Within HSE06, hexagonal lanthanum trichloride is found to have a calculated E_gap of 5.8 eV. Measurements on it find a band gap of 7.0 eV.
Within r2SCAN, Hf2CN (C2/m) is found to have a calculated E_gap of 0.0 eV.